Simulation summary

formula; system; measured; theory; remark; highest optical phonon frequency at Γ [cm-1]
cesium silver antimony chloride double perovskite; +3.6% biaxial strain in the (111) plane; unstrained Cs2AgSbCl6 (Fm-3m): highest zone-centre phonon 288 cm⁻¹ (powder, Raman); PBEsol; without LO-TO splitting; 255